DFT results

formula  space group  system  functional  remark  volume [Å3/atom]  experiment
Cs4Pm3HoS8  R-3m  -  r2SCAN+rVV10  -  29.8  -
MnNiP2  Pmn2_1  -  DFT (r2SCAN)  -  12.2  -
Rh7Ga  Fm-3m  +0.8% uniaxial strain along [001]  r2SCAN+rVV10+SOC  -  13.6  -
SnTe2  P6_3mc  under biaxial strain of -1% in the (0001) plane  r2SCAN+rVV10  -  31.8  -
AlSeBr  R3m  -  HSE06+D3  -  26.4  -
Sn0.619Si0.381O2  P4_2/mnm  chemically disordered alloy  DFT (r2SCAN)  -  10.4  -
YAgS2  P3m1  -  DFT (r2SCAN)  -  23.4  -
BaPbGa2Al2Se8  P422  -  MS0  -  28.2  -
AgCrP2S6  P2/c  [001] axis strained uniaxially by -1.2%  rev-vdW-DF2  not the ground state  20.0  unstrained AgCrP2S6 (P2/c): volume 20.25 Å³/atom (293 K, diffraction)
Nb2AuN  Cmcm  -  DFT (r2SCAN)  -  14.3  -
Ag2NbO3  C2/m  -  DFT (r2SCAN)  -  15.1  -
SrPd2Bi2  C2/m  -  r2SCAN+rVV10  -  25.6  -
AgIr2S4  C2/m  -  hybrid DFT (HSE06)  -  16.9  -
Sr6ZnGa  I4/mmm  -  DFT (r2SCAN)  -  41.9  -
CaAuCuGe2  I-4m2  -  LAK  -  19.7  -
C12H14Cl2N2O2  C2/c  -  r2SCAN+rVV10  -  9.8  -
Al2SeSCl2  Pm  [010] axis strained uniaxially by +2.4%  rev-vdW-DF2  -  24.9  -
KYCl4  P2/c  -  r2SCAN+rVV10  -  29.5  -
Hg3O2(SO4)  P3_121  -  r2SCAN+rVV10  -  14.4  Hg3O2(SO4) (P31): volume 14.37 Å³/atom (diffraction)
Sm3OsO7  Cmcm  -  DFT (r2SCAN)  -  13.5  volume 13.45 Å³/atom (diffraction)
Mg3B5C  R32  -  DFT (r2SCAN)  -  9.1  -
Pd8SbTe2  C2/m  -  DFT (r2SCAN)  -  17.2  -
V46PbBi  P4/mmm  -  DFT (PBEsol)  -  13.4  -
Sc2In2S  R-3m  -0.5% uniaxial strain along [11-20]  DFT (PBEsol)  -  21.8  -